{"formula": "indium fluoride InF3", "sg": "R-3c, #167", "xc": "r2SCAN+rVV10", "energy of formation [eV per atom]": -2.83, "measured": "formation enthalpy = -1189 kJ/mol"}
{"formula": "Hg2UO4", "sg": "C2/m", "xc": "r2SCAN+rVV10", "density [g/cm³]": 11.03, "energy above competing phases [meV/atom]": 7, "cohesive energy [eV/atom]": 4.69}
{"formula": "CaYPo2", "sg": "R-3m, #166", "xc": "DFT-PBEsol", "resistivity at 300 K of a square wire 8 nm wide [μΩ cm]": 75.1}
{"formula": "spinel Co2GeO4", "case": "double counting: following, kelvin: 600", "xc": "PBEsol+DMFT at 600 K, paramagnetic", "paramagnet's gap by DMFT [eV]": 2.8, "paramagnet's largest lasting local moment along one axis by DMFT [μB]": 2.9, "largest instantaneous local moment along one axis by DMFT [μB]": 2.89, "measured": "Co2GeO4 (Fd-3m): band gap = 3.16 eV (diffuse reflectance)"}